Computed values

With DFT-PBEsol, we obtain for Cd [Fm-3m] an elastic constant C11 of 81.45 GPa, an elastic constant C12 of 45.62 GPa, an elastic constant C44 of -3.24 GPa and a highest zone-centre vibration of the computed cell of 121.8 cm⁻¹.
With DFT-HSE06, we obtain for Pb₃Te₂Se [#44] a calculated least direct gap of 0.95 eV.
With PBEsol on HSE06 bands with spin–orbit coupling, we obtain for ZnSiN₂ [#160] (+3% isotropic strain within the (11-20) plane) an electron mobility at 300 K (mean over directions) of 588.2 cm²/(V s), an electron mobility at 300 K (in the strained plane, on average) of 535.1 cm²/(V s), an electron mobility at 300 K (normal to the strained plane) of 694.4 cm²/(V s), a hole mobility at 300 K (mean over directions) of 50.25 cm²/(V s), a hole mobility at 300 K (in the strained plane, on average) of 16.86 cm²/(V s) and a hole mobility at 300 K (normal to the strained plane) of 117.0 cm²/(V s).
With DFT-PBEsol, we obtain for LaB₆ [#221] a rise of pressure for each kelvin at fixed volume and 300 K by PBEsol of 2.79 MPa/K.
Calculations on ThRuP [#194] with DFT-PBE yield a volume of 19.7 Å³ per atom.
Calculations on a 2D form of ZrTiSe₄ [#10] (1-layer) with PBE+D3(BJ) yield a cleavage energy of 0.50 J/m².
With a learned potential, we obtain for TiFeSb [#216] (pair: Fe Ti) a cost of the cheapest exchange of two atoms by a learned potential of 2.74 eV and a height of the lowest other order in a small cell by a learned potential of 281 meV per atom.
Calculations on Li₂MnOS [#123] with DFT-r2SCAN yield a density of 3.22 g/cm³, an energy above competing phases of 12 meV/atom and a cohesive energy of 4.09 eV/atom.
Calculations on Heusler ScAu₂In with DFT-PBEsol yield a volume of 18.7 Å³ per atom. Experiment gives it a volume of 18.73 Å³/atom (diffraction).
Calculations on cubic TiC (uniaxial strain ε = -1.5% along [111]) with DFT-PBEsol yield a volume of 9.8 Å³ per atom. Experiment gives unstrained TiC (Fm-3m) a volume of 10.13 Å³/atom (diffraction).
Calculations on Pr3Ga5O12 [Ia-3d] with DFT-r2SCAN (remark: 4f moments left out) yield a net moment of 0.00 μB per atom.
With PBEsol, for the best-conducting or the mean polarisation, we obtain for Ba₃SrPd₂ [#164] (wavelength: 633, thickness: 200) (remark: above a zero of ε1 at 1.00 eV that is too damped to count) an energy of the lowest plasmon for the best-conducting or the mean polarisation of 5.80 eV.
With DFT-PBEsol, we obtain for GeSiC₂ [#115] a bulk modulus of 204 GPa.
Calculations on zinc-blende ZnSe [F-43m] (at 1 GPa) with GW (G₀W₀@PBE) yield a calculated smallest direct gap of 2.463 eV. Measurements on ZnSe (F-43m) at ambient pressure find a band gap of 2.67 eV (300 K, direct).
With DFT-PBE, we obtain for PrOCl [P4/nmm] (+1.5% biaxial strain in the (001) plane) a net moment of 0.67 μB per atom.
With DFT-HSE06, we obtain for matlockite-type PbBrF an energy of formation of -1.72 eV per atom.
Calculations on Fe₇Co [#187] with MEAM (force field) yield a volume of 11.7 Å³ per atom.
With DFT-r2SCAN, we obtain for La₂Rh₇ [#166] a shear modulus of 55 GPa and a Young's modulus of 150 GPa.
Calculations on RaAg₂SnTe₄ [#23] with r²SCAN+rVV10 yield a density of 6.40 g/cm³, an energy above competing phases of 28 meV/atom and a cohesive energy of 3.30 eV/atom.
Calculations on high-temperature monoclinic BiPO₄ with r²SCAN+rVV10 yield a net moment of 0.00 μB per atom.
Calculations on Na2Mn2BiAs [P4mm] with r²SCAN+rVV10 yield a net moment of 0.00 μB per atom.
With DFT-r2SCAN, we obtain for Pt₂P₃S [#2] a volume of 17.5 Å³ per atom.
Calculations on ilmenite CdSnO3 [R-3] (carriers: holes) with DFT-HSE06 yield a least vertical distance from the holes' band to the next, near its edge, in HSE06 of 0.00 eV.
Calculations on K₂Mn₃S₄ [#21] with DFT-PBE yield a density of 3.02 g/cm³, an energy above competing phases of 4 meV/atom and a cohesive energy of 3.79 eV/atom. Experiment gives K2Mn3S4 (orthorhombic) a density of 2.83 g/cm³ (single crystal, X-ray).
Calculations on SrRh2P2 [I4/mmm] (no spin) with DFT-r2SCAN yield a volume of 18.5 Å³ per atom.
With DFT-r2SCAN, we obtain for PbThSe [P4/nmm] a density of 10.36 g/cm³, an energy above competing phases of -27 meV/atom, a cohesive energy of 5.03 eV/atom and a states at Fermi level of 0.30 per eV per atom.
Calculations on Pb₄Ta₂TeSe₃ [#160] with r²SCAN+rVV10 yield an energy of formation of -0.48 eV per atom.
Calculations on stishovite (SiO₂) with GW (G₀W₀@LDA) yield a calculated smallest direct gap of 7.665 eV. Experimentally, SiO2 (P42/mnm) has an optical gap of 8.75 eV (single crystal, 290 K, optical absorption threshold).
With DFT-PBEsol, we obtain for YSn3Sb4 [Pm-3m] an energy of formation of -0.23 eV per atom.
With DFT-r2SCAN, we obtain for NaSr2NI2 [P-3m1] a density of 4.52 g/cm³ and a cohesive energy of 3.32 eV/atom.
With PET-MAD-S 1.6 (machine-learned potential), we obtain for 2H-LiNbS2 [P63/mmc] (-1% uniaxial strain along [0001]) an energy relative to the unstrained cell of 0.629 meV/atom and a uniaxial stress, positive in tension of -1.299 GPa.
Calculations on TlBiSe₂ [#166] with DFT-r2SCAN yield a calculated smallest direct gap of 0.465 eV.